First-principles data

When interstitial vanadium in zircon-type YVO4 (in the growth regime where the defect forms most readily) is calculated with r2SCAN with HSE06 band edges (remark: further charges may be stable), the energy of formation for net charge +5 with the electron chemical potential at the VBM is -8.34 eV, the energy of formation for net charge +4 with the electron chemical potential at the VBM is -8.16 eV, the energy of formation for net charge +3 with the electron chemical potential at the VBM is -7.20 eV, the energy of formation for net charge +2 with the electron chemical potential at the VBM is -5.10 eV and the energy of formation for net charge +1 with the electron chemical potential at the VBM is -1.74 eV.
We ran r²SCAN on Hf1 La1 Zn2 (space group P4/mmm) and found that its abs. cross section per particle volume (small sphere in water, 400–700 nm) is 13 μm²/μm³ and its abs. cross section per particle volume (small sphere in water, 700–1350 nm) is 4.7 μm²/μm³.
When Ba1 Ge2 Mn2 (space group I4/mmm) is calculated with GGA-PBEsol, the resistivity ρ at 300 K is 79.0 uOhm cm.
We ran r2SCAN+U on the (110) face of Mg1 Ni1 O6 Si2 (space group P2_1/c) and found that its surface energy is 1.12 J m-2.
We ran LDA on Na2 O4 U1 (space group Pbam) ([010]–[100] shear strain: +1.5%) (remark: doubtful) and found that its electron band mass is 7.99 m0.
We ran r2SCAN+rVV10 on the (011) face of Cs1 Gd1 S4 Si1 (space group P2_12_12_1) (top layer half a layer of S, then half a layer of Gd, S, Si, half a layer of S and S) and found that its sphere-integrated magnetisation of the outermost gadolinium atoms is 6.96 μ_B.
We ran HSE on F4 Rb1 V1 (space group C2/c) and found that its calculated smallest direct gap is 3.52 eV.
When p-type carriers in Bi1 Nb1 O4 (space group Pnna) is calculated with r2SCAN with spin–orbit coupling, the maximum S²σ/τ at 300 K is 14 ×10¹⁰ W/(m K² s), the maximum S²σ/τ at 600 K is 30 ×10¹⁰ W/(m K² s) and the maximum S²σ/τ at 900 K is 38 ×10¹⁰ W/(m K² s).
When Hf1 N4 Sc2 Ta1 (space group P2/m) is calculated with r²SCAN, the Fermi-level DOS including spin-orbit effects is 0.30 per eV per atom and the E_coh (SOC) is 6.99 eV/atom.
When O10 Pu4 U1 (space group I4/m) is calculated with r²SCAN, the atomic volume is 13.2 Å^3/atom.
When CoNi2In (space group P4/mmm) is calculated with GGA-PBEsol, the lowest zone-centre optic mode frequency (negative when imaginary) is 145.0 cm⁻¹.
We ran r²SCAN on the (110) face of Ga1 Ir1 O4 (space group I4_1md) (top layer 2 O, then GaIr) and found that its O surface-atom displacement along the outward normal, referenced to the slab center is 0.12 Å.
When La4Bi2O9 (space group P1) is calculated with r²SCAN, the centroid of the La-projected phonon DOS is 138 cm⁻¹, the centroid of the Bi-projected phonon DOS is 106 cm⁻¹ and the centroid of the O-projected phonon DOS is 336 cm⁻¹.
We ran vdW-DF3-opt2 on 2H delafossite AgInO2 and found that its atomic volume is 14.9 Å^3/atom. Measurements on AgInO2 (R-3m) find a volume of 14.63 Å³/atom (diffraction).
When F7 Na2 Nb1 (space group C2/c) is calculated with TASK, the calculated band gap is 6.06 eV.
When ordered ScSe0.5S0.5 (space group R3m) is calculated with r2SCAN+rVV10, the ΔHf is -2.06 eV/atom.
We ran GGA-PBEsol on Ag2 P4 Pb3 Zn2 (space group P-3m1) and found that its atomic volume is 21.1 Å^3/atom.
We ran r2SCAN+rVV10 on Ba2 Bi4 In2 Sn1 (space group C2/m) and found that its elastic stiffness C11 is 48.3 GPa, its elastic stiffness C12 is 19.0 GPa, its elastic stiffness C13 is 18.4 GPa, its elastic stiffness C22 is 68.9 GPa, its elastic stiffness C23 is 31.4 GPa and its elastic stiffness C33 is 37.2 GPa.
We ran r²SCAN on Bi2 Cu1 Zr6 (space group P-62m) and found that its ρλ product along the least favorable axis is 49.0 ×10⁻¹⁶ Ω m².
We ran r²SCAN on Ru5 Sc1 Ta4 (space group P4/mmm) and found that its first-neighbor distance r(Ta–Ru) is 2.69 Å and its first-neighbor distance r(Sc–Ru) is 2.80 Å.
When Ge1 O6 Si1 Sn1 (space group P1) (+1.6% isotropic strain within the (010) plane) is calculated with PET-MAD-S 1.6 (machine-learned potential), the strain-induced change in total energy is 1.272 meV atom⁻¹ and the ⟨σ∥⟩ (tension positive) is 0.820 GPa.
When Ge1 S4 Yb2 (space group P2_1/m) is calculated with r²SCAN, the principal component of the electric field gradient at the germanium site is 1.57 ×10²¹ V/m², the asymmetry parameter of the electric field gradient at Ge is 0.73, the absolute value of eQV_zz/h at the germanium nucleus is 7.42 MHz and the maximum germanium nuclear quadrupole resonance (NQR) frequency is 1.18 MHz.
When Ta2W5 (space group I4/mmm) is calculated with r²SCAN, the ΔHf is -0.10 eV/atom.
We ran HSE on Fe1 Nb1 V1 (space group Imma) (same cell size and shape as NbMnFe) (remark: without LO-TO splitting) and found that its maximum zone-center phonon frequency (no LO-TO splitting) is 458 cm⁻¹.
When Ba2N2Te (space group C2/m) is calculated with HISS, the lowest zone-centre optic mode frequency (negative when imaginary) is 63.42 cm⁻¹.
We ran r2SCAN+U on PbSb2O6-type MnSb2O6 and found that its thermal-conductivity-weighted median phonon mean free path Λ50 at 300 K (Boltzmann transport, r2SCAN with Hubbard U) is 43.9 nm and its four-phonon scattering fraction for heat-carrying modes at 300 K from the Boltzmann transport equation with r2SCAN+U is 5.5 %.
When C2H3CuO2 (space group P2_1/m) is calculated with r2SCAN+rVV10, the hole mass along the a-axis is 1.6 m0.
We ran r²SCAN on Cu4 Sc1 Y5 (space group P4/mmm) and found that its yttrium 4d occupation number per atom is 2.3, its occupied Y 4d band centre relative to EF is -1.76 eV, its scandium 3d occupation number per atom is 1.7, its occupied Sc 3d band centre relative to EF is -0.75 eV, its copper 3d occupation number per atom is 9.7 and its occupied Cu 3d band centre relative to EF is -3.15 eV.
When B1 O3 Tl3 (space group P6_3/m) is calculated with r²SCAN, the modulus of elasticity in shear is 12.7 GPa, the elastic modulus is 32.7 GPa, the Poisson's ratio (μ) is 0.29, the density is 7.94 g cm⁻³, the bulk modulus is 25.7 GPa and the AU is 0.77.
When Ge1 Ni3 Zn2 (space group Cmmm) is calculated with r²SCAN, the colour parameter L* is 75, the a* (CIELAB colour) is 0.00, the b* value is 10 and the C* (CIELAB color) is 10.
When the (100) face of Mn1 O8 Sn2 Sr2 (space group C2/m) is calculated with r2SCAN+U, the H2O adsorption energy at a metal or metalloid cation site is -1.15 eV, the NH3 adsorption energy at a metal or metalloid cation site is -0.86 eV and the adsorption energy difference (H2O minus NH3) at a metal or metalloid cation site is -0.28 eV.
We ran HSE on F5 K1 Te1 (space group Pbcm) and found that its calculated band gap is 6.88 eV.